{"compound": "trigonal BGa3P3Sb", "space_group": "P3m1", "method": "HISS", "calculated energy gap [eV]": 0.0}
{"compound": "triclinic Al4Se4BrClI2", "space_group": "P1", "system": "in the Al4Te4BrClI2 lattice", "method": "HSE06+D3", "calculated energy gap [eV]": 2.7}
{"compound": "Zr3Mo3GeC5", "space_group": "R3m", "method": "DFT (PBEsol)", "calculated energy gap [eV]": 0.0}
{"compound": "Fe4PdPtB4", "space_group": "P4/m", "method": "DFT (r2SCAN)", "calculated energy gap [eV]": 0.0}
{"compound": "rhombohedral zinc indium tin oxide ZnIn2SnO6", "space_group": "R3", "method": "an optimally tuned hybrid with spin-orbit coupling", "calculated energy gap [eV]": 3.5}
{"compound": "monoclinic Fe-Ga compound Fe13Ga9", "space_group": "C2/m", "method": "DFT (r2SCAN)", "calculated energy gap [eV]": 0.0}
{"compound": "YThO3I", "space_group": "P4/nmm", "method": "hybrid DFT (HSE06)", "calculated energy gap [eV]": 4.4}
{"compound": "rhombohedral rubidium plutonium fluoride RbPuF6", "space_group": "R-3", "method": "r2SCAN+U", "calculated energy gap [eV]": 2.3}
{"compound": "rhombohedral MnGe2Se4", "space_group": "R-3m", "method": "r2SCAN+rVV10", "calculated energy gap [eV]": 0.0}
{"compound": "NaInSe2", "space_group": "R-3m", "method": "hybrid DFT (HSE06)", "calculated energy gap [eV]": 1.8}
{"compound": "tetragonal Sc-Au compound ScAu3", "space_group": "I4/mmm", "method": "DFT (r2SCAN)", "calculated energy gap [eV]": 0.0}
{"compound": "BaZrGe2O7", "space_group": "C2", "method": "hybrid DFT (HSE06)", "calculated energy gap [eV]": 5.6}
{"compound": "rhombohedral SiAs2Te4", "space_group": "R-3m", "method": "hybrid DFT (HSE06)", "calculated energy gap [eV]": 0.0}
{"compound": "Ag8SnSe6", "space_group": "Pmn21", "system": "on the r2SCAN structure", "method": "mTASK", "remark": "it relaxed far from the starting structure", "calculated energy gap [eV]": 0.9, "measured": "band gap = 0.82 eV"}
{"compound": "tetragonal ZnGa2Se4 (zinc gallium selenide)", "space_group": "P-42m", "method": "hybrid DFT (HSE06)", "calculated energy gap [eV]": 2.1, "measured": "ZnGa2Se4 (phase not stated): band gap = 2.2 eV (298 K, approximate; structure uncertain)"}
{"compound": "rhombohedral CdK4SbAs", "space_group": "R3m", "method": "hybrid DFT (HSE06)", "calculated energy gap [eV]": 1.2}
{"compound": "MgZn7O8", "space_group": "P3m1", "method": "DD-r2SCANH", "calculated energy gap [eV]": 3.8}
{"compound": "(100) tetragonal HfGeSe surface", "space_group": "P4/nmm", "system": "3.7 Å thick layer", "method": "hybrid DFT (HSE06)", "calculated energy gap [eV]": 0.0}
{"compound": "trigonal ScH2I", "space_group": "P-3m1", "method": "an optimally tuned hybrid with spin-orbit coupling", "calculated energy gap [eV]": 1.2}
{"compound": "orthorhombic tin lead silicide SnPbSi", "space_group": "Imm2", "system": "in the SnGeSi lattice", "method": "AM05", "calculated energy gap [eV]": 0.0}
{"compound": "Zr2Ag3", "space_group": "P4/nmm", "system": "(100) surface, 7.0 Å film", "method": "r2SCAN+D3(BJ)-ATM", "calculated energy gap [eV]": 0.0}
{"compound": "hexagonal lanthanum ruthenium boride LaRu3B2", "space_group": "P6/mmm", "method": "hybrid DFT (HSE06)", "calculated energy gap [eV]": 0.0}
{"compound": "triclinic C32H32N2", "space_group": "P-1", "method": "hybrid DFT (HSE06)", "calculated energy gap [eV]": 3.3}
{"compound": "trigonal MnLaSbO6", "space_group": "P312", "system": "ε_biax = +2% in the (0001) plane, all other strains zero", "method": "r2SCAN+rVV10", "calculated energy gap [eV]": 2.5}
{"compound": "Au2PbP2", "space_group": "Cmcm", "method": "hybrid DFT (HSE06)", "calculated energy gap [eV]": 0.0}
{"compound": "monoclinic Co5Ba5O13Cl", "space_group": "C2/m", "method": "hybrid DFT (HSE06)", "calculated energy gap [eV]": 1.3}
{"compound": "triclinic Fe2Co2CaBaO7", "space_group": "P1", "method": "hybrid DFT (HSE06)", "calculated energy gap [eV]": 2.4}
{"compound": "hexagonal Er-Cu-Pb compound ErCuPb", "space_group": "P63mc", "method": "hybrid DFT (HSE06)", "remark": "4f levels left out", "calculated energy gap [eV]": 0.0}
{"compound": "monoclinic gold gallium sulfide AuGaS2", "space_group": "Cc", "method": "HISS", "calculated energy gap [eV]": 2.6}
{"compound": "alpha-Ta2C", "space_group": "P-3m1", "method": "DFT (LDA)", "calculated energy gap [eV]": 0.0, "measured": "band gap = 0 eV (a metal, no gap)"}
{"compound": "orthorhombic francium manganese gallium fluoride FrMnGaF6", "space_group": "Imma", "method": "hybrid DFT (HSE06)", "calculated energy gap [eV]": 4.5}
{"compound": "rhombohedral Pb3SeO6", "space_group": "R-3", "method": "DD-r2SCANH", "calculated energy gap [eV]": 3.1}